Calculated properties

- monoclinic tin selenohypodiphosphate (Sn2P2Se6) (space group P2_1/c, No. 14): r2SCAN+rVV10 energy above hull (E_hull) 12 meV atom⁻¹, cohesive energy 3.32 eV per atom, ρ 4.97 g/cc, formation energy per atom including spin-orbit coupling -0.288 eV per atom [experiment: density = 5.056 g/cm³ (single crystal, calculated from X-ray cell)]
- monoclinic Cs2 F6 Li2 Ni1 (space group C2/m, No. 12): r2SCAN+U energy above hull (E_hull) 64 meV atom⁻¹, ρ 4.60 g/cc
- trigonal cesium antimony bromide (Cs3Sb2Br9) (space group P-3m1, No. 164): r2SCAN+rVV10 energy above hull (E_hull) 0.0 meV atom⁻¹, cohesive energy 2.87 eV per atom, ρ 4.41 g/cc, formation energy per atom including spin-orbit coupling -1.342 eV per atom
- monoclinic ordered K0.5Li0.5PO3 (space group C2/c, No. 15): r2SCAN meta-GGA energy above hull (E_hull) 0.0 meV atom⁻¹, cohesive energy 5.09 eV per atom, ρ 2.42 g/cc
- orthorhombic scandium oxide (Sc2O3) (space group Pna2_1, No. 33): r2SCAN meta-GGA energy above hull (E_hull) 95 meV atom⁻¹, cohesive energy 7.08 eV per atom, ρ 3.72 g/cc [experiment: Sc2O3 (Ia-3): cohesive energy = 7.03 eV per atom (with the zero-point motion left in, extrapolated to 0 K, from enthalpies of formation and atomisation), density = 3.86 g/cm³ (calculated theoretical (pore-free) density)]
- monoclinic Ag2 O12 Te3 Ti1 (space group C2/m, No. 12): r2SCAN meta-GGA energy above hull (E_hull) 0.0 meV atom⁻¹, cohesive energy 4.09 eV per atom, ρ 5.35 g/cc, formation energy per atom including spin-orbit coupling -1.227 eV per atom
- monoclinic Al3 B1 N4 (space group Cm, No. 8): r2SCAN meta-GGA energy above hull (E_hull) 259 meV atom⁻¹, cohesive energy 5.82 eV per atom, ρ 3.30 g/cc
- LiGe3SbTe5 (space group R3m): r2SCAN+rVV10 energy above hull (E_hull) 33 meV atom⁻¹, cohesive energy 3.13 eV per atom, ρ 5.98 g/cc, formation energy per atom including spin-orbit coupling -0.210 eV per atom
- BaMnRhO6 (space group P312): r2SCAN meta-GGA energy above hull (E_hull) 92 meV atom⁻¹, cohesive energy 4.78 eV per atom, ρ 5.07 g/cc
- tetragonal lithium ytterbium oxide (LiYbO2) (space group I4_1/amd, No. 141): r2SCAN meta-GGA energy above hull (E_hull) 14 meV atom⁻¹, cohesive energy 5.23 eV per atom, ρ 7.35 g/cc, formation energy per atom including spin-orbit coupling -2.944 eV per atom
- Cs3LaY2S6 (space group C2/m): r2SCAN+rVV10 energy above hull (E_hull) 8 meV atom⁻¹, cohesive energy 4.99 eV per atom, ρ 4.21 g/cc
- Cs2AgVS4 (space group Fddd): r2SCAN+rVV10 energy above hull (E_hull) 0.0 meV atom⁻¹, cohesive energy 3.91 eV per atom, ρ 3.79 g/cc
- tetragonal Cu1 Y4 Zn1 (space group P4/mmm, No. 123): r2SCAN meta-GGA energy above hull (E_hull) 43 meV atom⁻¹, cohesive energy 3.82 eV per atom, ρ 5.23 g/cc
- rhombohedral Ag5 F8 Li3 (space group R-3m, No. 166): r2SCAN meta-GGA energy above hull (E_hull) 71 meV atom⁻¹, cohesive energy 3.47 eV per atom, ρ 6.02 g/cc
- tetragonal Ba2 Ir1 O4 Rb1 (space group I4/mmm, No. 139): r2SCAN meta-GGA energy above hull (E_hull) 44 meV atom⁻¹, cohesive energy 4.89 eV per atom, ρ 6.92 g/cc, formation energy per atom including spin-orbit coupling -1.978 eV per atom
- monoclinic K3 Pu1 Se4 (space group P2/c, No. 13): r2SCAN+rVV10 energy above hull (E_hull) 84 meV atom⁻¹, cohesive energy 3.56 eV per atom, ρ 4.45 g/cc, formation energy per atom including spin-orbit coupling -1.424 eV per atom